1. CaSn (#63): TPSS (remark: doubtful: it includes the strain energy of another functional's geometry) ΔH_f -0.70 eV per atom [experiment: formation enthalpy = -38 kcal/mol (298 K)]
2. MgTe, (001) film, about 12 Å thick, with S for the outermost Te: DFT (PBE) calculated band gap 1.08 eV
3. hcp elemental cadmium (#194), -0.75% biaxial strain in the (10-10) plane: DFT (PBEsol) average volume per atom 20.7 Å³ per atom [experiment: unstrained Cd (P63/mmc): volume = 21.59 Å³/atom (diffraction)]
4. YRe2SiC (Cmcm): WC density of states within about 0.4 eV of the Fermi energy 0.483 states/eV per atom
5. CsLi2Bi (#166): HSE06 hybrid DFT calculated direct gap E_g^dir 0.74 eV
6. SnGeBi4Se8 (Cm), sheet, 1 layer: MACE-MPA-0+D3(BJ) (machine-learned potential) cleavage energy E_cl 0.36 J m⁻²
7. iron(IV) fluoride (FeF4) (#113): r2SCAN+U formation energy with respect to competing phases 37 meV atom⁻¹
8. GaAl2AsSb2 (#119): PET-OMAD-S+D3(BJ) (machine-learned potential) elastic modulus C44 40.14 GPa, Poisson's ratio ν_H in the Hill approximation 0.283, empirically predicted hardness H_V 4.556 GPa, longitudinal wave velocity of the polycrystalline aggregate 4.594 km s⁻¹, speed of sound (shear waves, polycrystal) 2.526 km s⁻¹, θ_D from the mean sound velocity 283.4 K
9. lithium rhenate(VII) (LiReO4) (#82): r2SCAN+rVV10 density ρ 3.36 g/cm^3, formation energy with respect to competing phases 57 meV atom⁻¹, E_coh 5.44 eV per atom [experiment: LiReO4 (phase not stated): density = 4.61 g/cm³]
10. D022 niobium trialuminide: DFT (PBEsol) average volume per atom 15.7 Å³ per atom
11. AlO(OH)·H2O (#1): r2SCAN+rVV10 density ρ 2.62 g/cm^3, formation energy with respect to competing phases 65 meV atom⁻¹, E_coh 4.62 eV per atom [experiment: Al(OH)3 (P21/c): cohesive energy = 716.42 kcal/mol (enthalpy of atomisation at 298.15 K); Al(OH)3 (phase not stated): density = 2420 kg/m³ (298 K)]
12. Ba2CaSb2 (#164): r2SCAN meta-GGA high-frequency dielectric constant 8.89
13. cubic silver(I) phosphate: r2SCAN+rVV10 average volume per atom 13.4 Å³ per atom [experiment: volume = 13.68 Å³/atom (diffraction)]
14. Nb4N5 (#87): DFT (PBE) density ρ 7.19 g/cm^3, formation energy with respect to competing phases 27 meV atom⁻¹, E_coh 7.09 eV per atom, electronic DOS g(E_F) 0.21 per eV per atom
15. SnSe:K,Pb ([K] = 10^18.52 cm⁻³, [Pb] = 10^18.4 cm⁻³) grown at 300 °C with anion share 1: r2SCAN (remark: an upper limit) log10 of the number of compensating elementary charges per cm³ 12
16. Ba3Sc2O6 (#139): the Bethe-Salpeter equation (on r2SCAN's bands) ΔE_ST 8.4 meV, S_1 exciton binding energy (BSE) 0.573 eV
17. CaY4Co2 (#164): r2SCAN meta-GGA magnetic moment 0.59 μB per atom
18. barium tritelluride (BaTe3) (#113): SCAN average volume per atom 35.7 Å³ per atom
19. Cs4Sn5 (#79): r2SCAN+rVV10 density ρ 3.55 g/cm^3, formation energy with respect to competing phases 158 meV atom⁻¹, E_coh 2.52 eV per atom
20. Ac2Cu2I (#187): r2SCAN+rVV10 magnetic moment 0.00 μB per atom
21. SrLaNi4P4 (#123): r2SCAN meta-GGA calculated band gap 0.00 eV
22. Sc2Mg (#139): r2SCAN meta-GGA magnetic moment 0.38 μB per atom
23. o-phosphorus(V) oxide: r2SCAN meta-GGA E_ST(h⁺) 1.31 eV, STH level depth 2.97 eV
24. Ge2SiC3 (#36): r2SCAN meta-GGA ΔH_f 0.15 eV per atom